Computed values

With HSE06, we obtain for a (10-10) slab of CaIr2P2 (P3221, no. 154) (outermost layer P, subsurface Ir, from the bulk band edges) a surface ionization energy of 4.98 eV.
With r2SCAN+U, we obtain for a (0001) slab of CoSn(BO3)2 (R-3, no. 148) (outermost layer a half-occupied layer of Co, subsurface BO3, from the bulk band edges) a surface ionization energy of 5.85 eV.
Calculations on a (010) slab of ordered Hg0.5Zn0.5S (Pna21, no. 33) (11.9 Å thick film) with HISS yield a surface ionization energy of 6.83 eV.
With r²SCAN, we obtain for a (010) slab of MgRuO4 (P2/c, no. 13) (outermost layer 4 O, subsurface 2 Ru, from the bulk band edges) a surface ionization energy of 6.43 eV.
With HSE06, we obtain for a (010) slab of LiLa4NiO8 (Cmmm, no. 65) (outermost layer 2 O, subsurface 2 La, from the bulk band edges) a surface ionization energy of 5.48 eV.
Calculations on a (001) slab of Ba(AsF6)2 (P1, no. 1) (outermost layer F, subsurface F, F and As, from the bulk band edges) with HSE06 yield a surface ionization energy of 12.44 eV.
With r²SCAN, we obtain for a (110) slab of Cs2In2As2O (C2/m, no. 12) (12.1 Å thick film) a surface ionization energy of 3.40 eV.
With HSE06, we obtain for a (100) slab of Rb2KFeF6 (Fm-3m, no. 225) (outermost layer a half-occupied layer of Rb, subsurface F, from the bulk band edges) a surface ionization energy of 6.69 eV.
With HSE06, we obtain for a (211) slab of cubic Ag3PO4 (outermost layer 2 O, subsurface Ag, from the bulk band edges) a surface ionization energy of 7.24 eV.
With GAM, we obtain for a (11-20) slab of KPF6 (R-3, no. 148) (7.3 Å thick film) a surface ionization energy of 9.19 eV.
Calculations on a (10-11) slab of LaF3 (P63/mmc, no. 194) (outermost layer F, subsurface 2 F, from the bulk band edges) with HSE06 yield a surface ionization energy of 9.67 eV. Experimentally, LaF3 (P-3c1) has a surface ionisation energy of 11.7 eV (film, ultraviolet photoemission threshold).
Calculations on a (100) slab of Sr2GaNbO6 (I4/m, no. 87) (outermost layer a half-occupied layer of O, subsurface a half-occupied layer of O and Sr2GaNbO2, from the bulk band edges) with HSE06 yield a surface ionization energy of 7.62 eV.
With r²SCAN, we obtain for the (100) surface of CdHg4Se4Te (I-4m2) (4.4 Å film) a surface ionization energy of 5.39 eV.
Calculations on a (11-20) slab of ZnTiN2 (P3m1, no. 156) (outermost layer ZnTiN2, subsurface ZnTiN2, from the bulk band edges) with r²SCAN yield a surface ionization energy of 4.52 eV.
Calculations on a (10-2) slab of Y4Zr3O12 (P1, no. 1) (outermost layer 2 O, subsurface 4 O, from the bulk band edges) with r²SCAN yield a surface ionization energy of 6.60 eV.
With r²SCAN, we obtain for the (010) surface of PbAl2O4 (Ama2) (ending in 2 Al over 3 O, from the bulk band edges) a surface ionization energy of 7.08 eV.
With r²SCAN, we obtain for a (10-1) slab of Ba4Cu2O7 (P21/c, no. 14) (outermost layer Ba, subsurface O, O and CuO, from the bulk band edges) a surface ionization energy of 3.53 eV.
With r²SCAN, we obtain for a (10-12) slab of InBO3 (P6322, no. 182) a surface ionization energy of 6.33 eV.
Calculations on the (0001) surface of Mg2Ga2SeS4 (P-3m1) (ending in S over Ga, from the bulk band edges) with HSE06 yield a surface ionization energy of 5.28 eV.
Calculations on the (011) surface of Zn2Ni11O13 (Immm) (ending in half a plane of O over Zn, O, Ni, O, Ni, O, Ni, O and Ni, from the bulk band edges) with r2SCAN+U yield a surface ionization energy of 5.45 eV.
Calculations on a (10-10) slab of NaICl2 (P63/mmc, no. 194) (3.8 Å thick film) with HSE06 yield a surface ionization energy of 6.69 eV.
With PBEsol, we obtain for a (100) slab of Na2UO4 (Pbam, no. 55) (11.4 Å thick film) a surface ionization energy of 5.67 eV.
Calculations on a (311) slab of CaMo2O4 (Fd-3m, no. 227) (outermost layer 2 O (out of 3 O), subsurface O, from the bulk band edges) with r2SCAN+U yield a surface ionization energy of 4.25 eV.
Calculations on a (102) slab of BaPr2MnS5 (I4/mcm, no. 140) (outermost layer Pr, subsurface S, from the bulk band edges) with HSE06 (remark: 4f levels left out) yield a surface ionization energy of 5.40 eV.